AlCuPt (space group P3m1, trigonal)
functional: r²SCAN
remark: without LO-TO splitting
highest phonon wavenumber at q = 0 (without LO–TO splitting): 351 cm⁻¹

silicon carbide (SiC) (space group P3m1, trigonal), pressure: 2.5 GPa
functional: GGA-PBEsol
remark: without LO-TO splitting
highest phonon wavenumber at q = 0 (without LO–TO splitting): 931 cm⁻¹
measured: SiC (3-layer polytype, F-43m) at ambient pressure: highest zone-centre phonon = 795 cm⁻¹ (Raman)